First-principles data

rhombohedral Pb5SSe2Te2 (R3m, no. 160)
functional: PET-MAD-S 1.6 (machine-learned potential)
lowest ω_opt(Γ) (< 0 if imaginary): 26.68 1/cm

cubic RuLu (Pm-3m, no. 221)
functional: isotropic Eliashberg theory in PBEsol
isotropic Eliashberg T_c: 0.3 K

tetragonal BiMgRb (P4/nmm, no. 129)
functional: DFT (PBE)
E_form: -0.5 eV atom⁻¹

tetragonal Zn2Na2AsP (P4mm, no. 99)
functional: r2SCAN meta-GGA
ω_max(Γ) without LO-TO splitting: 286 1/cm
position of the strongest Raman peak: 217 1/cm
absolute Raman efficiency of the dominant line at wavenumbers greater than 50 cm⁻¹: 436.4 10⁻⁹ per cm and steradian
differential Raman cross-section per unit volume summed over all non-LO lines above 50 cm⁻¹: 1188.0 10⁻⁹ per cm and steradian
area fraction of the most intense Raman band among all bands above 50 cm⁻¹ (excluding longitudinal modes): 37 %

half-Heusler NiTiSi
functional: DFT (PBEsol)
calculated direct gap E_g,dir: 1.289 eV

rhombohedral CaCAs2 (R-3m, no. 166)
functional: r2SCAN meta-GGA
E_form: 0.1 eV atom⁻¹

tetragonal Pb3MgLi2 (P4/mmm, no. 123), wavelength: 413, thickness: 10
functional: r2SCAN, for the best-conducting or the mean polarisation
lowest plasmon energy for the most conductive or the average polarisation: 12.76 eV

Mn2ZnAl2P4 (P3m1)
functional: r2SCAN+rVV10
total magnetic moment per atom: 0.0 μ_B/atom

Zn3(BO3)(PO4) (Cm)
functional: DFT (PBEsol)
E_form: -2.0 eV atom⁻¹

tetragonal AlHoSiO (P4/nmm, no. 129)
functional: DFT (PBEsol)
remark: 4f moments left out
total magnetic moment per atom: 0.0 μ_B/atom

orthorhombic Pd5Pt5Ba2 (Cmmm, no. 65)
functional: PET-OMat-S (machine-learned potential)
lowest ω_opt(Γ) (< 0 if imaginary): 58.65 1/cm

rhombohedral PtCoSi2Ge2 (R-3m, no. 166)
functional: PET-OMat-S (machine-learned potential)
isotropic shear modulus μ (Hill approximation): 32.08 GPa
E_VRH: 88.80 GPa
c11: 168.1 GPa
c12: 100.2 GPa
c13: 111.0 GPa
c33: 169.1 GPa

high-temperature hexagonal Al2BaO4
functional: HSE06 hybrid DFT
calculated E_g^dir: 5.76 eV
D_calc: 4.06 g/cm3
energy above the lowest-energy combination of other phases: -28 meV atom⁻¹
measured: Al2BaO4 (P63): optical gap 6.5 eV (roughly, at 10 K, by ultraviolet excitation spectroscopy, on a powder), density 3.99 g/cm³

hexagonal SnRbAs (P63mc, no. 186)
functional: GW (G0W0@PBE)
remark: doubtful: the step to a band edge, which was taken from another method's bands, may not hold here
calculated direct gap E_g,dir: 0.564 eV

(10-10) wurtzite GaN surface, film thickness 8.3 Å
functional: HSE06@PBE
calculated band gap E_g: 2.9 eV
measured: bulk GaN (P63mc): band gap 3.42 eV (direct)

MnSeI (Pmmn)
functional: r2SCAN+rVV10
D_calc: 5.17 g/cm3
energy above the lowest-energy combination of other phases: 72 meV atom⁻¹
cohesive energy E_c: 3.22 eV atom⁻¹
electronic DOS g(E_F): 0.65 per eV per atom

tetragonal HgMgS2 (P-4m2, no. 115)
functional: r2SCAN meta-GGA
lowest ω_opt(Γ) (< 0 if imaginary): 51.85 1/cm

CaCu5-type YFe5 (P6/mmm)
functional: r2SCAN meta-GGA
energy change from FM to the most stable non-FM ordering: 163 meV per magnetic atom

trigonal Sn2PtPdMg (P3m1, no. 156)
functional: r2SCAN meta-GGA
average volume per atom: 20 Å^3/atom

hexagonal Sn3As4 (P63/m, no. 176)
functional: r2SCAN meta-GGA
D_calc: 4.732 g/cm3
⟨d_NN⟩: 2.633 Å
unit cell dimension a: 11.17 Å
length of lattice vector c: 4.257 Å
As-site bond length averaged over the 3 nearest neighbours: 2.648 Å

cubic ZnPt3 (Pm-3m, no. 221), constrained to the Pt3Sn lattice
functional: DFT (PBEsol)
room-temperature resistivity: 24 micro-ohm cm

rhombohedral ZrHf4C4P (R3m, no. 160)
functional: MACE-MPA-0 (machine-learned potential)
lowest ω_opt(Γ) (< 0 if imaginary): 70.78 1/cm

hexagonal LiIS3 (P63, no. 173)
functional: DFT (PBEsol)
bulk elastic modulus: 8 GPa

cubic FeNi2O4 (Fd-3m, no. 227)
functional: r2SCAN meta-GGA
D_calc: 5.73 g/cm3
cohesive energy E_c: 4.98 eV atom⁻¹
electronic DOS g(E_F): 0.37 per eV per atom

Li4SrBi2 (R-3m)
functional: r2SCAN+rVV10
total magnetic moment per atom: 0.0 μ_B/atom

trigonal TiMnSe2 (P-3m1, no. 164), double counting: following, kelvin: 600
functional: PBEsol+DMFT at 600 K, paramagnetic
maximum persistent local moment μ_loc (one Cartesian component, paramagnetic DMFT): 4.7 μB
largest DMFT instantaneous on-site magnetic moment (z component): 4.76 μB

orthorhombic CH3Br (Cmc21, no. 36)
functional: HSE06 hybrid DFT
calculated E_g^dir: 6.03 eV

orthorhombic PdLu2O4 (Cmce, no. 64)
functional: r2SCAN meta-GGA
average volume per atom: 13 Å^3/atom

rock-salt SnTe (Fm-3m)
functional: DFT (PBEsol)
bulk elastic modulus: 48 GPa
measured: bulk modulus 44.7 GPa (cubic, single crystal, 150 K, from single-crystal elastic constants)

hexagonal SiPb (P63/mmc, no. 194)
functional: PET-OMAD-S (machine-learned potential)
E_form: 0.5 eV atom⁻¹

cubic Li2NaGe (Fm-3m, no. 225)
functional: r2SCAN meta-GGA
D_calc: 2.59 g/cm3
energy above the lowest-energy combination of other phases: 69 meV atom⁻¹
cohesive energy E_c: 2.26 eV atom⁻¹
electronic DOS g(E_F): 0.45 per eV per atom

ZrVC2 (R3m)
functional: DFT (PBEsol)
average volume per atom: 13 Å^3/atom